Compound & Symmetry & Case & Functional & Remark & Result & measured \\
\hline
C11H17ClO3Pd & P-1 & - & r²SCAN+rVV10 & - & volume 9.4 A^3/atom & - \\
Ac2ScInO6 & P21/c & - & r2SCAN meta-GGA & - & scandium electric field gradient (V$_{zz}$) 0.45 ×10²¹ V/m²; EFG asymmetry (Sc) 0.91; size of the Sc NMR quadrupolar coupling C$_Q$ 2.41 MHz; highest Sc NQR frequency 0.469 MHz; indium electric field gradient (V$_{zz}$) 1.20 ×10²¹ V/m²; EFG asymmetry (In) 0.70 & - \\
C14H18Cl2N2O2 & P-1 & - & r²SCAN+rVV10 & - & average Bader volume of C 10.1 Å³; average Bader volume of H 4.8 Å³; average Bader volume of O 14.1 Å³; average Bader volume of N 13.5 Å³; average Bader volume of Cl 34.6 Å³ & - \\
okayamalite (Ca$_2$SiB$_2$O$_7$) & - & boron on the silicon site & r²SCAN with HSE06 band edges & further charges may be stable & 300 K emission peak width (FWHM) for capture of a CBM electron by the 0 charge state 0.94 eV & - \\
Mo$_2$RhC & P6$_3$/mmc & - & r2SCAN meta-GGA & - & phonon-limited in-plane resistivity ρ$_{ab}$ at 300 K 27.78 micro-ohm cm; c-axis ρ$_e$-ph at 300 K 23.82 micro-ohm cm; λ 0.780; electronic MFP λ$_e$ (T = 300 K) 2.937 nm & - \\
HfTiV$_2$Ge$_2$ & I4mm & - & r2SCAN meta-GGA & - & stiffness matrix element C$_{11}$ 185 GPa; stiffness matrix element C$_{12}$ 140 GPa; stiffness matrix element C$_{13}$ 79.5 GPa; stiffness matrix element C$_{33}$ 312 GPa; stiffness matrix element C$_{44}$ 92.0 GPa; stiffness matrix element C$_{66}$ 154 GPa & - \\
Cd2TeSe & P-4m2 & elements: metals & HSE06 hybrid DFT & - & minimum site-exchange energy of two unlike atoms 3.72 eV & - \\
Li$_2$TlAsCl$_6$ & R$\bar{3}$ & - & GGA-PBEsol & - & lowest optical-branch frequency at the BZ center (negative for an imaginary mode) 36.30 cm-1; mean high-frequency relative permittivity 3.813; n$_{avg}$ (long-wavelength limit, mean over directions) 1.953; double refraction (n$_e$ − n$_o$) -0.011 & - \\
MnVSbO$_6$ & Pbcn & calculated at 300 K & r²SCAN+U & - & 50% thermal conductivity accumulation frequency at 100 nm grain size 98 cm-1; 90% thermal conductivity accumulation frequency at 100 nm grain size 247 cm-1 & - \\
trigonal platinum diselenide (0001)/trigonal SrMg$_2$As$_2$(0001) interface & - & - & r²SCAN+rVV10 with HSE06 band edges & this method failed a lab check: a barrier's change between two metals on one substrate & electron Schottky barrier 1.70 eV; hole Schottky barrier 0.16 eV & - \\
MgIn$_2$(BO$_3$)$_2$ & P$\bar{1}$ & - & r2SCAN meta-GGA & - & magnesium electric field gradient (V$_{zz}$) 0.89 ×10²¹ V/m²; EFG asymmetry (Mg) 0.30; size of the Mg NMR quadrupolar coupling C$_Q$ 4.27 MHz; highest Mg NQR frequency 1.26 MHz; indium electric field gradient (V$_{zz}$) -21.9 ×10²¹ V/m²; EFG asymmetry (In) 0.54 & - \\
Ni$_3$AgSi$_6$ & R$\bar{3}$m & - & r2SCAN meta-GGA & - & stiffness matrix element C$_{11}$ 270 GPa; stiffness matrix element C$_{12}$ 119 GPa; stiffness matrix element C$_{13}$ 62.7 GPa; stiffness matrix element C$_{33}$ 295 GPa; stiffness matrix element C$_{44}$ 47.5 GPa; stiffness matrix element C$_{14}$ -6.4 GPa & - \\
YbAg2 & Imma & - & r2SCAN meta-GGA & - & silver electric field gradient (V$_{zz}$) 5.88 ×10²¹ V/m²; EFG asymmetry (Ag) 0.34 & - \\
beta-strontium disilicide & - & - & r2SCAN meta-GGA & - & R at λ = 450 nm 36 %; R at λ = 550 nm 42 %; R at λ = 633 nm 55 %; R at λ = 650 nm 58 % & - \\
MgCrPaO$_6$ & C2 & - & r2SCAN meta-GGA & - & formation energy -2.81 eV atom⁻¹ & - \\
Nb$_2$Re$_3$ & C2/m & - & rSCAN & doubtful: it includes the strain energy of another functional's geometry & formation energy -0.13 eV atom⁻¹ & - \\
CoTeSe & P3m1 & - & r²SCAN+rVV10 & - & DOS at the Fermi level 0.48 per eV per atom & - \\
ZrNiCuAl & P-6m2 & - & EAM (force field) & - & Voigt–Reuss–Hill shear modulus 24.78 GPa; Young's modulus (Voigt–Reuss–Hill average) 68.97 GPa; structural energy difference relative to the F$\bar{4}$3m form 82.36 meV atom⁻¹; Poisson's ratio ν$_H$ in the Hill approximation 0.392; polycrystalline longitudinal elastic wave velocity v$_l$ 4.650 km s⁻¹; S-wave velocity of the polycrystalline material 1.962 km s⁻¹ & - \\
γ-ferrous orthosilicate & Fd$\bar{3}$m & - & r²SCAN+U & - & maximum atomic magnetic moment μ$_{max}$ 3.50 μ_B; saturation magnetic polarisation J$_s$ 0.00 T; energy by which FM order is favored over the best competing order -6 meV per magnetic atom & Fe2SiO4 (Pnma): ordered moment 4.4 μB (single crystal, for Fe, single-crystal neutron diffraction) \\
ScAm$_2$NbO$_6$ & P2$_1$/c & - & r²SCAN shifted to the HSE06 gap & - & static index of refraction (electronic only) 3.29; optical dielectric constant 10.8; RI at 589 nm 0.73; birefringence in the long-wavelength limit 0.229; Δn at 589 nm 0.160; direct absorption edge (α = 1 μm⁻¹) 0.94 eV & - \\
Co$_3$Rh & Pm$\bar{3}$m & - & HSE06 hybrid DFT & - & DOS within ~0.2 eV of E$_F$ 0.502 states/eV per atom; spin polarization near the Fermi level -66.39 %; C$_{11}$ 242.2 GPa; C$_{12}$ 129.5 GPa; C$_{44}$ -5.48 GPa; largest local magnetic moment (spin contribution) 2.195 μ_B & - \\
Y$_3$ONS$_2$ & C2/m & free carriers (electrons) & r²SCAN + spin-orbit coupling & - & S (900 K, doping 1e+18 cm⁻³) -698 uV/K; S (900 K, doping 1e+19 cm⁻³) -500 uV/K; S (900 K, doping 1e+20 cm⁻³) -303 uV/K; S (900 K, doping 1e+21 cm⁻³) -126 uV/K & - \\
InSn2Cl5 & I4/mcm & (102) surface & r²SCAN+rVV10 & - & surface energy γ 0.21 J/m² & - \\
CaNi$_6$As$_4$ & P$\bar{6}$m2 & - & r2SCAN meta-GGA & - & bulk modulus 147 GPa & - \\
Ra$_3$TiS$_5$ & I4/mcm & - & r²SCAN+rVV10 & - & m$_e$* 2.40 mₑ & - \\
(10$\bar{2}$)-oriented delta-yttrium(III) sulfide surface & P2$_1$/m & outermost layer S, subsurface S and 2 S & r2SCAN meta-GGA & - & mean of the two principal surface stresses (tension positive) 1.8 N/m & - \\
(100)-oriented CuAlSiTe$_4$ surface & I$\bar{4}$ & - & r²SCAN+rVV10 & - & surface energy γ 0.66 J/m² & - \\
ordered Hf$_{0.5}$Zr$_{0.5}$O$_2$ & Pc & lanthanum–silicon defect pair (La$_{Hf}$–Si$_{Hf}$), ordered arrangement of the alloy atoms & HSE06 hybrid DFT & some electrons of La_Hf–Si_Hf(-3) may be the host's own; some electrons of Si_Hf(-2) may be the host's own & binding energy of the complex (La$_{Hf}$[−1] + Si$_{Hf}$[−2] -> (La$_{Hf}$–Si$_{Hf}$)[−3], energy released on pairing) -0.02 eV & - \\
Ta2Sb2S7 & Imm2 & N on S's site, site 4d at 0 0.11 0.85, in the growth that favours it most & r²SCAN+rVV10 with HSE06 band edges & further charges may be stable & formation energy at the VBM for charge state 0 1.51 eV; formation energy at the VBM for charge state -1 1.60 eV & - \\
Rb$_3$AlO$_3$ & C2/m & free carriers (electrons) & HSE06 + spin-orbit coupling & - & S (600 K, doping 1e+18 cm⁻³) -464 uV/K; S (600 K, doping 1e+19 cm⁻³) -269 uV/K; S (600 K, doping 1e+20 cm⁻³) -104 uV/K & - \\
Zr$_2$Mo$_2$C$_3$ & C2/m & - & r2SCAN meta-GGA & - & average Bader volume of Zr 12.7 Å³; average Bader volume of Mo 15.6 Å³; average Bader volume of C 11.8 Å³ & - \\
Pd$_8$SnAs$_2$ & P$\bar{1}$ & - & r2SCAN meta-GGA & - & bulk modulus 157 GPa & - \\